DFT results

## CaCu4Al8 (I4/mmm)
r2SCAN results
vibrational entropy S_vib at T = 50 K: 17 J/(mol K)
vibrational entropy S_vib at T = 100 K: 86 J/(mol K)
vibrational entropy S_vib at T = 200 K: 234 J/(mol K)
vibrational entropy S_vib at T = 298 K: 344 J/(mol K)
vibrational entropy S_vib at T = 600 K: 559 J/(mol K)
vibrational entropy S_vib at T = 1000 K: 723 J/(mol K)

## Ga2SiF6 (Pnnm)
r2SCAN results
vibrational entropy S_vib at T = 50 K: 47.7 J/(mol K)
vibrational entropy S_vib at T = 100 K: 104.4 J/(mol K)
vibrational entropy S_vib at T = 200 K: 190.8 J/(mol K)
vibrational entropy S_vib at T = 298 K: 257.4 J/(mol K)
vibrational entropy S_vib at T = 600 K: 396.0 J/(mol K)
vibrational entropy S_vib at T = 1000 K: 505.8 J/(mol K)

## FePS (Pmn2_1)
r2SCAN results
vibrational entropy S_vib at T = 50 K: 0.9 J/(mol K)
vibrational entropy S_vib at T = 100 K: 7.8 J/(mol K)
vibrational entropy S_vib at T = 200 K: 31.8 J/(mol K)
vibrational entropy S_vib at T = 298 K: 54.0 J/(mol K)
vibrational entropy S_vib at T = 600 K: 101.1 J/(mol K)
vibrational entropy S_vib at T = 1000 K: 138.0 J/(mol K)

## Cu2AuInS4 (I-42m)
r2SCAN results
vibrational entropy S_vib at T = 50 K: 52.0 J/(mol K)
vibrational entropy S_vib at T = 100 K: 113.6 J/(mol K)
vibrational entropy S_vib at T = 200 K: 212.8 J/(mol K)
vibrational entropy S_vib at T = 298 K: 283.2 J/(mol K)
vibrational entropy S_vib at T = 600 K: 416.8 J/(mol K)
vibrational entropy S_vib at T = 1000 K: 517.6 J/(mol K)

## ordered In0.75Al0.25P (P-43m)
r2SCAN results
vibrational entropy S_vib at T = 50 K: 6.8 J/(mol K)
vibrational entropy S_vib at T = 100 K: 19.0 J/(mol K)
vibrational entropy S_vib at T = 200 K: 41.0 J/(mol K)
vibrational entropy S_vib at T = 298 K: 57.6 J/(mol K)
vibrational entropy S_vib at T = 600 K: 90.2 J/(mol K)
vibrational entropy S_vib at T = 1000 K: 115.2 J/(mol K)

## AgCoF6 (P-1)
r2SCAN+U+rVV10 results
vibrational entropy S_vib at T = 50 K: 16.8 J/(mol K)
vibrational entropy S_vib at T = 100 K: 57.6 J/(mol K)
vibrational entropy S_vib at T = 200 K: 136.0 J/(mol K)
vibrational entropy S_vib at T = 298 K: 197.6 J/(mol K)
vibrational entropy S_vib at T = 600 K: 324.0 J/(mol K)
vibrational entropy S_vib at T = 1000 K: 422.4 J/(mol K)

## LiAg3Ir2O6 (C2/m)
r2SCAN results
vibrational entropy S_vib at T = 50 K: 35 J/(mol K)
vibrational entropy S_vib at T = 100 K: 97 J/(mol K)
vibrational entropy S_vib at T = 200 K: 209 J/(mol K)
vibrational entropy S_vib at T = 298 K: 298 J/(mol K)
vibrational entropy S_vib at T = 600 K: 484 J/(mol K)
vibrational entropy S_vib at T = 1000 K: 631 J/(mol K)

## spiroffite-type Co2Te3O8
r2SCAN+U results
vibrational entropy S_vib at T = 50 K: 26 J/(mol K)
vibrational entropy S_vib at T = 100 K: 82 J/(mol K)
vibrational entropy S_vib at T = 200 K: 195 J/(mol K)
vibrational entropy S_vib at T = 298 K: 287 J/(mol K)
vibrational entropy S_vib at T = 600 K: 484 J/(mol K)
vibrational entropy S_vib at T = 1000 K: 642 J/(mol K)
lab value: standard entropy = 319.2 J/(mol K) (powder, 298.15 K, relaxation calorimetry)

## hexagonal CdSe
r2SCAN+rVV10 results
vibrational entropy S_vib at T = 50 K: 17.4 J/(mol K)
vibrational entropy S_vib at T = 100 K: 38.2 J/(mol K)
vibrational entropy S_vib at T = 200 K: 67.6 J/(mol K)
vibrational entropy S_vib at T = 298 K: 86.4 J/(mol K)
vibrational entropy S_vib at T = 600 K: 120.6 J/(mol K)
vibrational entropy S_vib at T = 1000 K: 145.8 J/(mol K)
lab value: standard entropy = 83.3 J/(mol K) (hexagonal, 298 K)

## full-Heusler Fe2TiGe
r2SCAN results
vibrational entropy S_vib at T = 50 K: 2.0 J/(mol K)
vibrational entropy S_vib at T = 100 K: 16.8 J/(mol K)
vibrational entropy S_vib at T = 200 K: 57.6 J/(mol K)
vibrational entropy S_vib at T = 298 K: 90.4 J/(mol K)
vibrational entropy S_vib at T = 600 K: 155.6 J/(mol K)
vibrational entropy S_vib at T = 1000 K: 205.6 J/(mol K)

## PtSe (P4_2/mmc)
r2SCAN results
vibrational entropy S_vib at T = 50 K: 9.2 J/(mol K)
vibrational entropy S_vib at T = 100 K: 25.0 J/(mol K)
vibrational entropy S_vib at T = 200 K: 51.2 J/(mol K)
vibrational entropy S_vib at T = 298 K: 69.2 J/(mol K)
vibrational entropy S_vib at T = 600 K: 102.8 J/(mol K)
vibrational entropy S_vib at T = 1000 K: 128.0 J/(mol K)

## Ta12O29 (C2/m)
r2SCAN results
vibrational entropy S_vib at T = 50 K: 57 J/(mol K)
vibrational entropy S_vib at T = 100 K: 205 J/(mol K)
vibrational entropy S_vib at T = 200 K: 541 J/(mol K)
vibrational entropy S_vib at T = 298 K: 820 J/(mol K)
vibrational entropy S_vib at T = 600 K: 1427 J/(mol K)
vibrational entropy S_vib at T = 1000 K: 1923 J/(mol K)